Computed values

crystal	space group	system	theory	remark	result	experimental value
potassium gallium selenide KGaSe2	I4/mcm	-	r2SCAN+rVV10	-	formation energy with respect to competing phases 16 meV/atom	-
copper iridium oxide CuIrO3	R-3c	-	GGA-PBE	-	volume per atom 10.7 Å³ per atom	-
tantalum hafnium carbide Ta3HfC4	P4/mmm	on the lattice of Ta3TiC4	GGA-PBEsol	-	avg. NN distance r_NN 2.196 angstrom; mean distance d_avg of the 6 nearest atoms from the Hf site 2.215 angstrom	-
Li3TeF	Pm-3m	-	r2SCAN+rVV10	-	magnetization M 0.00 μB/atom	-
Na2SO4·H2O	Pmn2_1	-	GGA-PBEsol	-	maximum longitudinal piezoelectric stress coefficient 0.36 C/m²; maximum longitudinal piezoelectric coefficient d_33 9.4 pC/N; maximum longitudinal piezoelectric voltage coefficient 169.7 mV m/N; highest piezoelectric charge constant in shear 11.3 pC/N; d_h 1.7 pC/N; maximum thickness-extensional electromechanical coupling k_t² 4.2 %	-
HgZnSSe	P3m1	-	PBEsol+U	-	calculated VBM–CBM gap 0.00 eV	-
Sc5N4	R-3m	-	r²SCAN	-	magnetization M 0.00 μB/atom	-
TaNbTe6	Pm	-	r2SCAN+rVV10, from the Fermi surface	-	average plasma frequency ω_p 3.17 eV	-
HfTiC2	R-3m	-	phonons alone in r2SCAN, at 300 K	-	r2SCAN electron mean free path at 300 K 20.9 nm	-
antifluorite dilithium telluride	-	-	PBEsol+SOC	-	conduction-band effective mass 0.35 m0	-
K3NaBe2F8	P-3m1	-	r2SCAN+rVV10	-	E_form -3.34 eV atom⁻¹	-
CoF4	Cccm	-	r2SCAN+U	-	E_form -1.67 eV atom⁻¹	-
BaTa2O3(AsO4)2	R-3m	-	r²SCAN	-	calculated density 5.51 g/cm^3; cohesion energy 5.87 eV atom⁻¹	-
Li	Im-3m	-	GGA-PBEsol	-	density of states within about 0.2 eV of the Fermi energy 0.482 states/eV per atom; average band velocity magnitude at E_F 8.330 10⁵ m/s; Hill-averaged shear modulus G_H 4.18 GPa; Young's modulus (Voigt–Reuss–Hill average) 11.36 GPa; C11 14.49 GPa; C12 13.05 GPa	shear modulus = 4.23 GPa (bcc), Young's modulus = 11.7 GPa (bcc), C11 = 13.5 GPa (bcc, 298 K), C12 = 11.28 GPa (single crystal, 300 K)
Ti-Mo compound TiMo2	I4/mmm	-	GGA-PBEsol	without LO-TO splitting	highest phonon wavenumber at q = 0 (without LO–TO splitting) 264 1/cm	-
La5B2N6	C2/m	-	r2SCAN+rVV10	-	volume per atom 15.4 Å³ per atom	volume = 15.60 Å³/atom (diffraction)
MoTc4N3	P-6m2	-	GGA-PBEsol	-	volume per atom 10.7 Å³ per atom	-
Zr-Cu compound ZrCu	P4/nmm	-	r²SCAN	-	calculated density 7.42 g/cm^3; formation energy with respect to competing phases 40 meV/atom; cohesion energy 4.92 eV atom⁻¹; N(E_F) 0.59 per eV per atom	ZrCu (amorphous): density = 7.3 g/cm³ (metallic glass)
barium sulfhydrate	P-1	-	r2SCAN+rVV10	-	calculated density 2.96 g/cm^3; cohesion energy 3.72 eV atom⁻¹	-
sodium lithium vanadium oxide NaLiV2O6	C2	no spin	r²SCAN	-	volume per atom 13.1 Å³ per atom	NaLiV2O6 (C2/c): volume = 13.27 Å³/atom (diffraction)
AuGa2	Fm-3m	-1.2% uniaxial strain along [001]	CHGNet 0.3.0 (machine-learned potential)	-	lowest optical phonon frequency at Γ (imaginary shown as negative) 49.37 1/cm	-
LiI	Fm-3m	-2% uniaxial strain along [001]	MACE-MPA-0 (machine-learned potential)	-	strain energy 0.847 meV/atom; uniaxial stress σ (positive in tension) -0.507 GPa	-
KMoON	P6_3mc	-	r2SCAN+rVV10	-	E_form -1.26 eV atom⁻¹	-
lead pyroarsenate	C2/m	-	HSE	-	calculated VBM–CBM gap 3.66 eV	-